- Co3V2Si (P63/mmc, hexagonal): r2SCAN bulk modulus 175 GPa
- BaZnF4(010) on an InP(110) substrate: r²SCAN+rVV10 with HSE06 band edges valence offset (film less substrate) -4.56 eV, conduction offset (film less substrate) 1.22 eV
- PbSrTl2O6 (R3, rhombohedral): r2SCAN volume 15 Å³/atom
- MnCo2Ge (I4/mmm): PBEsol magnetic moment 1.2 μB/atom [measured: MnCo2Ge (Fm-3m): saturation moment per atom = 1.267 μB (5 K, SQUID magnetometry)]
- Na2CrO4·4H2O (001) surface (P21/c, monoclinic), terminated by half a plane of Na, with H, O, O, H, NaOH, O2H2, OH, H, H, 2 O, Cr, Cr, 2 O, H, H, OH, O2H2, NaOH, H, O, O, H, 2 Na and H beneath, from the bulk band edges: HSE06 surface electron affinity 2.6 eV
- KTaO3(110) (cubic perovskite type)/Cr(110) interface: r²SCAN+rVV10 (remark: this method failed a lab check: a work of adhesion's change between two substrates) work of separation 1.97 J/m², work of adhesion (at most twice the metal's surface energy) 1.97 J/m², contact angle 112 degrees
- ZrO2(210) (polar orthorhombic hafnia structure)/Al3Sc(111) interface: r²SCAN+rVV10 with HSE06 band edges electron barrier 1.51 eV
- Rh4GaLiO8 (F-43m, cubic), mobile electrons: HSE06 + spin-orbit coupling Seebeck coefficient at 300 K (doping 1e+18 per cm³) -513 μV/K, Seebeck coefficient at 300 K (doping 1e+19 per cm³) -317 μV/K, Seebeck coefficient at 300 K (doping 1e+20 per cm³) -139 μV/K, Seebeck coefficient at 300 K (doping 1e+21 per cm³) -37 μV/K